Computed values

Within MACE-MPA-0 (machine-learned potential), monoclinic Ga2AlLuO6 [Cm] (remark: doubtful) is found to have a Voigt–Reuss–Hill shear modulus of 72.59 GPa, a Hill-averaged Young's modulus of 185.1 GPa, a Poisson's ratio ν_H in the Hill approximation of 0.275, a longitudinal acoustic velocity (polycrystalline average) of 6.147 km/s, a shear sound speed (polycrystalline) of 3.425 km/s and a Debye temperature from elastic wave velocities of 499.6 K.
Within MACE-MPA-0 (machine-learned potential), tetragonal KNaCl2 [P4/mmm] is found to have a Voigt–Reuss–Hill shear modulus of 9.65 GPa, a Hill-averaged Young's modulus of 24.40 GPa, a c11 of 29.23 GPa, a c12 of 14.17 GPa, a c13 of 8.07 GPa and a c33 of 36.34 GPa.
Within PBE, rhombohedral Al3SrBa2Ge3H3 [R3] is found to have a Voigt–Reuss–Hill shear modulus of 36.48 GPa, a Hill-averaged Young's modulus of 86.90 GPa, an ω_max(Γ) of the simulation cell of 1239 cm⁻¹, an excess enthalpy over a mechanical mixture of P3m1 BaAlGeH and P3m1 SrAlGeH of 2.205 meV atom⁻¹, a Poisson's ratio ν_H in the Hill approximation of 0.191 and a longitudinal acoustic velocity (polycrystalline average) of 4.688 km/s.
Within PET-OMat-S (machine-learned potential), CdNiTe2 [R-3m] is found to have a Voigt–Reuss–Hill shear modulus of 22.10 GPa, a Hill-averaged Young's modulus of 58.53 GPa, a c11 of 93.31 GPa, a c12 of 30.15 GPa, a c13 of 44.36 GPa and a c33 of 75.42 GPa.
Within PET-OMAD-S (machine-learned potential), L12 PdCu3 [Pm-3m] is found to have a Voigt–Reuss–Hill shear modulus of 55.69 GPa, a Hill-averaged Young's modulus of 150.2 GPa, an ω_max(Γ) of the simulation cell of 244.3 cm⁻¹, an enthalpy of mixing ΔH_mix with respect to pure Fm-3m palladium and Fm-3m copper of -96.28 meV atom⁻¹, a Poisson's ratio ν_H in the Hill approximation of 0.348 and a longitudinal acoustic velocity (polycrystalline average) of 4.866 km/s.
Experimentally, TiC (Fm-3m) at ambient pressure has a C12 of 110 GPa (single crystal). Experimentally, TiC (NaCl structure, Fm-3m) at ambient pressure has a C11 of 500 GPa. Experimentally, TiC (cubic, Fm-3m) at ambient pressure has a C44 of 175 GPa (single crystal, 298 K). Experimentally, TiC (face centered cubic, Fm-3m) at ambient pressure has a shear modulus of 186 GPa. Experimentally, TiC (fcc, Fm-3m) at ambient pressure has a Young's modulus of 450 GPa. Experimentally, TiC (rock salt, Fm-3m) at ambient pressure has a Poisson's ratio of 0.182. B1 titanium(IV) carbide (at 3 gigapascals) was studied in PET-OMAD-S (machine-learned potential), where its Voigt–Reuss–Hill shear modulus equals 156.3 GPa, its Hill-averaged Young's modulus equals 397.9 GPa, its c11 equals 569.5 GPa, its c12 equals 152.3 GPa, its c44 equals 128.8 GPa and its Poisson's ratio ν_H in the Hill approximation equals 0.272.
In the lab, CoB (Pnma) shows a Debye temperature of 696 K (calorimetric, low-temperature specific heat). Within PBEsol, CoB [Pnma] is found to have a Voigt–Reuss–Hill shear modulus of 163.7 GPa, a Hill-averaged Young's modulus of 421.8 GPa, a Poisson's ratio ν_H in the Hill approximation of 0.288, a longitudinal acoustic velocity (polycrystalline average) of 8.451 km/s, a shear sound speed (polycrystalline) of 4.610 km/s and a Debye temperature from elastic wave velocities of 781.5 K.
orthorhombic MoWN2 [Pmma] was studied in SevenNet-l3i5 (machine-learned potential), where its Voigt–Reuss–Hill shear modulus equals 131.6 GPa, its Hill-averaged Young's modulus equals 350.6 GPa, its Poisson's ratio ν_H in the Hill approximation equals 0.332, its longitudinal acoustic velocity (polycrystalline average) equals 6.474 km/s, its shear sound speed (polycrystalline) equals 3.245 km/s and its Debye temperature from elastic wave velocities equals 499.3 K.
Within PET-OMat-S (machine-learned potential), tetragonal Pd5PtCo2 [P4/mmm] is found to have a Voigt–Reuss–Hill shear modulus of 66.64 GPa, a Hill-averaged Young's modulus of 175.2 GPa, a c11 of 212.5 GPa, a c12 of 128.9 GPa, a c13 of 130.4 GPa and a c33 of 210.2 GPa.
trigonal GaCaSiH [P3m1] was studied in PBEsol, where its Voigt–Reuss–Hill shear modulus equals 45.19 GPa, its Hill-averaged Young's modulus equals 108.2 GPa, its c11 equals 164.4 GPa, its c12 equals 47.15 GPa, its c13 equals 24.74 GPa and its c33 equals 69.25 GPa.
tetragonal palladous oxide [P4_2/mmc] (at 15 gigapascals) was studied in PBEsol, where its Voigt–Reuss–Hill shear modulus equals 27.85 GPa, its Hill-averaged Young's modulus equals 80.55 GPa, its c11 equals 309.4 GPa, its c12 equals 160.8 GPa, its c13 equals 251.2 GPa and its c33 equals 447.6 GPa.
Within PET-OMAD-S (machine-learned potential), cubic Hg4SeS3 [P-43m] is found to have a Voigt–Reuss–Hill shear modulus of 13.83 GPa, a Hill-averaged Young's modulus of 38.31 GPa, an ω_max(Γ) of the simulation cell of 258.6 cm⁻¹, an excess enthalpy over a mechanical mixture of F-43m HgS and F-43m HgSe of 3.534 meV atom⁻¹, a Poisson's ratio ν_H in the Hill approximation of 0.385 and a longitudinal acoustic velocity (polycrystalline average) of 3.087 km/s.
Within PBEsol, tetragonal Sn2SrCaO6 [P4/mmm] is found to have a Voigt–Reuss–Hill shear modulus of 88.11 GPa, a Hill-averaged Young's modulus of 223.2 GPa, a c11 of 311.8 GPa, a c12 of 84.11 GPa and a c13 of 81.71 GPa.
trigonal HgCd2S2Se [P3m1] was studied in PBE, where its Voigt–Reuss–Hill shear modulus equals 16.14 GPa, its Hill-averaged Young's modulus equals 43.69 GPa, its c11 equals 76.70 GPa, its c12 equals 38.74 GPa and its c13 equals 33.89 GPa.
Within MACE-MPA-0 (machine-learned potential), AlZrCSi [P4/mmm] is found to have a Voigt–Reuss–Hill shear modulus of 35.27 GPa, a Hill-averaged Young's modulus of 95.81 GPa, a c11 of 210.7 GPa, a c12 of 141.8 GPa, a c13 of 42.09 GPa and a c33 of 175.3 GPa.
Mg3CdO4 [P2/m] was studied in PBE, where its Voigt–Reuss–Hill shear modulus equals 82.86 GPa, its Hill-averaged Young's modulus equals 207.7 GPa, its Poisson's ratio ν_H in the Hill approximation equals 0.253, its longitudinal acoustic velocity (polycrystalline average) equals 7.215 km/s and its shear sound speed (polycrystalline) equals 4.147 km/s.
rhombohedral Sc4C3 [R-3m] was studied in PET-OMat-S+D3(BJ) (machine-learned potential), where its Voigt–Reuss–Hill shear modulus equals 38.87 GPa, its Hill-averaged Young's modulus equals 105.4 GPa, its c11 equals 172.0 GPa, its c12 equals 112.5 GPa, its c13 equals 86.44 GPa and its c33 equals 179.3 GPa.
trigonal GaIn2N3 [P-3m1] ((0001) biaxial strain, ε = +1%) was studied in PBEsol, where its Voigt–Reuss–Hill shear modulus equals 82.88 GPa, its Hill-averaged Young's modulus equals 215.5 GPa, its c11 equals 293.9 GPa, its c12 equals 148.7 GPa and its c13 equals 90.12 GPa.
Within MACE-MPA-0 (machine-learned potential), cubic MoTi [Pm-3m] is found to have a Voigt–Reuss–Hill shear modulus of 11.38 GPa, a Hill-averaged Young's modulus of 33.15 GPa, a c11 of 169.4 GPa, a c12 of 105.9 GPa, a c44 of 4.75 GPa and a Poisson's ratio ν_H in the Hill approximation of 0.457.
MgS [F-43m] was studied in LDA, where its Voigt–Reuss–Hill shear modulus equals 18.80 GPa, its Hill-averaged Young's modulus equals 51.20 GPa, its c11 equals 74.87 GPa, its c12 equals 55.10 GPa, its c44 equals 28.86 GPa and its Poisson's ratio ν_H in the Hill approximation equals 0.362.
Experiment gives ZnS (F-43m) a shear modulus of 31.5 GPa (295 K, Voigt-Reuss-Hill average of measured elastic constants), a Young's modulus of 75 GPa (zincblende), a C11 of 101 GPa (zincblende), a C12 of 65.1 GPa (cubic, single crystal, 193 K) and a C44 of 45.1 GPa (cubic, single crystal, 298 K, adiabatic). Within PBEsol, sphalerite (zinc monosulfide) is found to have a Voigt–Reuss–Hill shear modulus of 34.50 GPa, a Hill-averaged Young's modulus of 90.32 GPa, a c11 of 106.5 GPa, a c12 of 65.09 GPa, a c44 of 48.61 GPa and an ω_max(Γ) of the simulation cell of 323.2 cm⁻¹.
cubic SnNi2Ti [Fm-3m] (at 8 gigapascals) was studied in PET-OMAD-S (machine-learned potential), where its Voigt–Reuss–Hill shear modulus equals 47.45 GPa, its Hill-averaged Young's modulus equals 131.7 GPa, its c11 equals 220.0 GPa, its c12 equals 184.5 GPa, its c44 equals 89.36 GPa and its Poisson's ratio ν_H in the Hill approximation equals 0.388.
Experiment gives PbS (Fm-3m) a shear modulus of 33 GPa (cubic, polycrystal, 293 K), a Young's modulus of 68.95 GPa (polycrystal, resonant ultrasound spectroscopy), a C11 of 127 GPa (galena, single crystal, 298 K), a C12 of 29.8 GPa (cubic) and a C44 of 23 GPa (300 K). galena (lead monosulfide) [Fm-3m] was studied in LDA, where its Voigt–Reuss–Hill shear modulus equals 33.98 GPa, its Hill-averaged Young's modulus equals 86.76 GPa, its c11 equals 159.5 GPa, its c12 equals 17.43 GPa, its c44 equals 19.71 GPa and its ω_max(Γ) of the simulation cell equals 128.8 cm⁻¹.
tetragonal GaBP2 [P-4m2] was studied in PBEsol, where its Voigt–Reuss–Hill shear modulus equals 83.76 GPa, its Hill-averaged Young's modulus equals 202.9 GPa, its c11 equals 234.8 GPa, its c12 equals 34.29 GPa and its c13 equals 72.55 GPa.
Within PET-MAD-S 1.6 (machine-learned potential), tetragonal Al2GaScN4 [P4mm] is found to have a Voigt–Reuss–Hill shear modulus of 171.8 GPa, a Hill-averaged Young's modulus of 413.2 GPa, a c11 of 505.8 GPa, a c12 of 46.19 GPa, a c13 of 149.8 GPa and a c33 of 380.4 GPa.
YNi2Si2 [I4/mmm] was studied in PET-OMAD-S (machine-learned potential), where its Voigt–Reuss–Hill shear modulus equals 67.97 GPa, its Hill-averaged Young's modulus equals 175.1 GPa, its c11 equals 230.4 GPa, its c12 equals 67.64 GPa, its c13 equals 106.9 GPa and its c33 equals 216.3 GPa.
hexagonal TiHfN2 [P-6m2] was studied in MACE-MPA-0 (machine-learned potential), where its Voigt–Reuss–Hill shear modulus equals 159.8 GPa, its Hill-averaged Young's modulus equals 398.3 GPa, its c11 equals 503.2 GPa, its c12 equals 156.6 GPa, its c13 equals 118.5 GPa and its c33 equals 559.2 GPa.
Within PET-OMAD-S (machine-learned potential), cubic Al4P3N [P-43m] is found to have a Voigt–Reuss–Hill shear modulus of 52.08 GPa, a Hill-averaged Young's modulus of 133.4 GPa, an ω_max(Γ) of the simulation cell of 513.5 cm⁻¹, an excess enthalpy over a mechanical mixture of F-43m AlP and F-43m AlN of 156.4 meV atom⁻¹, a Poisson's ratio ν_H in the Hill approximation of 0.281 and a hardness (Vickers, empirical estimate) of 7.863 GPa.
hexagonal W3VN4 [P-6m2] was studied in PET-OMAD-S (machine-learned potential), where its Voigt–Reuss–Hill shear modulus equals 151.8 GPa, its Hill-averaged Young's modulus equals 398.1 GPa, its c11 equals 564.4 GPa, its c12 equals 201.8 GPa, its c13 equals 254.0 GPa and its c33 equals 625.5 GPa.
Within PET-OMAD-S (machine-learned potential), gamma-MoC [P-6m2] is found to have a Voigt–Reuss–Hill shear modulus of 212.0 GPa, a Hill-averaged Young's modulus of 522.1 GPa, a c11 of 562.1 GPa, a c12 of 166.4 GPa, a c13 of 181.8 GPa and a c33 of 757.9 GPa.
antifluorite Rb2S [Fm-3m] was studied in PBEsol, where its Voigt–Reuss–Hill shear modulus equals 8.12 GPa, its Hill-averaged Young's modulus equals 21.22 GPa, its c11 equals 32.07 GPa, its c12 equals 11.54 GPa and its c44 equals 6.93 GPa.
hexagonal LaBr3 [P63/m] was studied in PBEsol, where its Voigt–Reuss–Hill shear modulus equals 16.40 GPa, its Hill-averaged Young's modulus equals 41.94 GPa, its c11 equals 44.38 GPa, its c12 equals 16.43 GPa and its c13 equals 28.79 GPa.